| composition | volume of the conventional unit cell [Å³], lab-measured |
|---|---|
| Li9Ga3P8O29 (P-3c1, Z = 2, 295 K, diffraction) | 1110 |
| KCa9CoP7O28 (R3c, hexagonal axes, 276 atoms per cell, diffraction) | 3470 |
| Li2TiF6 (Li2ZrF6 type, P-31m, 9 atoms per cell, high-pressure phase) | 94 |
| H7C6BrNCl (P-1, Z = 2, 293 K, diffraction) | 394 |